Reported measurements

Yb2Ga9Pd3 (P6522, Z = 6, 298 K, diffraction) | experimental | unit cell volume 1429 Å³, or 17.01 Å³ per atom
Na3PaF8 (tetragonal, I4/mmm, 24 atoms per cell) | experimental | unit cell volume 327.9 Å³, or 13.66 Å³ per atom
La3Al (hexagonal, CdMg3 type, P63/mmc, Z = 2) | experimental | unit cell volume 246.7 Å³, or 30.84 Å³ per atom
LiBi (tetragonal, P4/mmm, 2 atoms per cell) | experimental | unit cell volume 48.28 Å³, or 24.14 Å³ per atom
CeNi4Mn (cubic MgCu4Sn-type, F-43m, 24 atoms per cell, 300 K, X-ray powder diffraction) | experimental | unit cell volume 341.2 Å³, or 14.22 Å³ per atom
LiAl (NaTl type, Fd-3m, Z = 8, 300 K) | experimental | unit cell volume 259.2 Å³, or 16.20 Å³ per atom
YbMg2 (P63/mmc, Z = 4, diffraction) | experimental | unit cell volume 339.9 Å³, or 28.33 Å³ per atom
Ca2BN2Cl (Pnma, 24 atoms per cell, X-ray diffraction) | experimental | unit cell volume 409.7 Å³, or 17.07 Å³ per atom
CuFeS2 (E1_1 type, I-42d, 16 atoms per cell) | experimental | unit cell volume 288.6 Å³, or 18.04 Å³ per atom
ZnTe (hexagonal high-temperature form, P63mc, Z = 2, high-temperature form, above 430 C) | experimental | unit cell volume 114.1 Å³, or 28.51 Å³ per atom
U2Cr3Si (MgZn2 type, P63/mmc, Z = 2) | experimental | unit cell volume 188 Å³, or 15.67 Å³ per atom
Al2Cu (Fe2B type, I4/mcm, 12 atoms per cell) | experimental | unit cell volume 177.3 Å³, or 14.78 Å³ per atom
Ca(OH)2 (CdI2 type, P-3m1, Z = 1) | experimental | unit cell volume 54.46 Å³, or 10.89 Å³ per atom
KH2PO4 (tetragonal, I-42d, 32 atoms per cell, 298 K) | experimental | unit cell volume 383.8 Å³, or 11.99 Å³ per atom
Li2Pd3B (P4332, Z = 4, polycrystal, electron diffraction) | experimental | unit cell volume 300.8 Å³, or 12.53 Å³ per atom
MgI2 (hexagonal, P-3m1, Z = 1) | experimental | unit cell volume 102.7 Å³, or 34.24 Å³ per atom